{"compound": "Li-Y-Pt-Pb compound LiY3Pt3Pb3", "space_group": "#156", "system": "spin-restricted", "method": "r²SCAN", "formation enthalpy [eV/atom]": -0.93}
{"compound": "Sc-Al compound Sc2Al", "space_group": "#194", "method": "PET-OMAD-S (machine-learned potential)", "formation enthalpy [eV/atom]": -0.35}
{"compound": "sodium copper oxide NaCu3O4", "space_group": "#223", "method": "r²SCAN", "remark": "the magnetic order is undecided", "maximum local magnetic moment [μ_B]": 0.27, "volume magnetization μ0M [T]": 0.00, "abs(P(EF)) [%]": 0.0, "ferromagnetic stabilization energy relative to the lowest competing magnetic order [meV per magnetic atom]": -2}
{"compound": "rhenium aluminum silicide ReAlSi", "space_group": "#129", "method": "r²SCAN+rVV10", "density [g/cm³]": 9.94, "formation energy with respect to competing phases [meV per atom]": -130, "crystal binding energy relative to isolated atoms [eV/atom]": 6.04}
{"compound": "Ta2NbCN2", "space_group": "#156", "method": "SevenNet-0 (machine-learned potential)", "elastic stiffness constant C44 [GPa]": 98.07, "VRH Poisson's ratio": 0.300, "longitudinal sound velocity vl (polycrystalline) [km s⁻¹]": 6.135, "speed of sound (shear waves, polycrystal) [km s⁻¹]": 3.278, "Debye temperature from elastic constants [K]": 485.9}
{"compound": "3R-MoSSe", "space_group": "R3m", "system": "sheet, 3 layers", "method": "PBE+D3(BJ)", "energy of cleavage [J/m^2]": 0.64}
{"compound": "cobalt selenide Co7Se8", "space_group": "#164", "system": "double counting: fixed, kelvin: 600", "method": "PBEsol+DMFT at 600 K with a fixed double counting, paramagnetic", "theoretical paramagnetic-phase band gap from dynamical mean-field theory [eV]": 0.0, "mass enhancement m*/m from DFT+DMFT": 2.3, "Sommerfeld parameter γ per f.u. in dynamical mean-field theory (DMFT) [mJ/(mol K²)]": 82.8, "largest long-lived local moment of the paramagnet along a single axis from dynamical mean-field theory [μ_B]": 0.9, "largest single-axis instantaneous local moment from dynamical mean-field theory [μ_B]": 1.62}
{"compound": "europium silver antimonide EuAgSb", "space_group": "#194", "method": "r²SCAN", "atomic volume [Å3/atom]": 27.1, "lab value": "volume = 27.03 Å³/atom (diffraction)"}
{"compound": "W2Se3S", "space_group": "#187", "method": "the Wannier-Mott model (on r²SCAN's masses and permittivity)", "Wannier-Mott exciton radius [angstrom]": 18.2, "Wannier-Mott exciton binding energy [eV]": 0.036}
{"compound": "calcium nickel silicide CaNi2Si2", "space_group": "#139", "method": "PET-OMAD-S (machine-learned potential)", "bulk modulus B [GPa]": 108}
{"compound": "PtNiGeSi", "space_group": "#6", "method": "PET-OMat-S (machine-learned potential)", "formation enthalpy [eV/atom]": -0.47}
{"compound": "2H-NbSe2", "space_group": "#194", "system": "-0.5% (0001) biaxial strain", "method": "GFN1-xTB (tight binding)", "remark": "doubtful: it relaxed to a cell whose proportions differ from the given one's by over 8%", "theoretical bandgap [eV]": 0.00, "lab value": "unstrained NbSe2 (P63/mmc): band gap = 0 eV (a metal, no gap)"}
{"compound": "Na2PdCl6", "space_group": "P21/c", "method": "r²SCAN+rVV10", "density [g/cm³]": 3.03, "formation energy with respect to competing phases [meV per atom]": -54, "crystal binding energy relative to isolated atoms [eV/atom]": 2.95}
{"compound": "hexagonal BN", "system": "+0.5% (0001) biaxial strain", "method": "HSE06@PBE", "theoretical lowest direct band-gap energy E_dir [eV]": 4.815, "lab value": "BN (hexagonal layered, P63/mmc): smallest direct gap = 6.36 eV (film, 300 K, photocurrent excitation spectroscopy)"}
{"compound": "Ga2Al2Se3S", "space_group": "P3m1", "system": "at 1.5 GPa", "method": "PBE+D3(BJ)", "lattice parameter a [angstrom]": 3.674, "length of lattice vector c [angstrom]": 31.09, "density [g/cm³]": 4.226, "average nearest-neighbour interatomic distance [angstrom]": 2.410, "shortest center-to-vertex distance in the Ga coordination polyhedron [angstrom]": 2.423, "first-shell Ga bond distance (max.) [angstrom]": 2.443}
{"compound": "Na", "space_group": "#225", "method": "GGA-PBE", "atomic volume [Å3/atom]": 36.2, "lab value": "Na (Im-3m): volume = 39.49 Å³/atom (293 K, diffraction)"}
{"compound": "ThCr2Si2-type BaPd2As2", "space_group": "#139", "method": "PET-OMat-S (machine-learned potential)", "lowest optical phonon frequency at Γ (imaginary shown as negative) [cm⁻¹]": -43.88}
{"compound": "Th-Bi compound ThBi", "space_group": "#221", "method": "r²SCAN", "maximum local magnetic moment [μ_B]": 0.40, "volume magnetization μ0M [T]": 0.15, "abs(P(EF)) [%]": 3}
{"compound": "KIBr2", "space_group": "P4/mmm", "method": "r²SCAN+rVV10 with independent particles and HSE06's gap, at long wavelengths", "independent-particle birefringence Δn in the long-wavelength limit": 1.243, "long-wavelength refractive index (IPA)": 2.12}
{"compound": "Hf2SnSiO8", "space_group": "#2", "system": "-0.5% (010) biaxial strain", "method": "GGA-PBEsol", "lattice parameter a [angstrom]": 4.668, "lattice parameter b [angstrom]": 5.524, "length of lattice vector c [angstrom]": 5.514, "density [g/cm³]": 7.938, "average nearest-neighbour interatomic distance [angstrom]": 1.903, "shortest center-to-vertex distance in the O coordination polyhedron [angstrom]": 1.801}
{"compound": "Cu2Cd3Se4", "space_group": "P-4m2", "method": "HSE", "theoretical bandgap [eV]": 0.32}
{"compound": "diamond (C)", "system": "uniaxial strain ε = -0.8% along [001]", "method": "PET-OMAD-S (machine-learned potential)", "lowest optical phonon frequency at Γ (imaginary shown as negative) [cm⁻¹]": 1281, "average lattice thermal conductivity at 300 K [W/m·K]": 2083, "lattice thermal conductivity κ⊥ (normal to c) at 300 K [W/m·K]": 2079, "c-axis component of the lattice thermal conductivity tensor at 300 K [W/m·K]": 2092, "directionally averaged lattice thermal conductivity at 300 K without isotope scattering [W/m·K]": 2781, "lab value": "unstrained C (Fd-3m): thermal conductivity = 2200 W/(m K) (300 K); unstrained C (diamond, Fd-3m): thermal conductivity = 2100 W/(m K) (typical value), thermal conductivity = 2000 W/(m K) (type I)"}
{"compound": "rock-salt KI", "method": "DFT-LDA", "atomic volume [Å3/atom]": 39.5, "lab value": "volume = 43.78 Å³/atom (diffraction)"}
{"compound": "strontium aluminum silicide SrAlSi", "space_group": "#194", "method": "r²SCAN, for the best-conducting or the mean polarisation", "photon energy at which the interband ε2 reaches 1 for the best-conducting or the mean polarization [eV]": 0.62}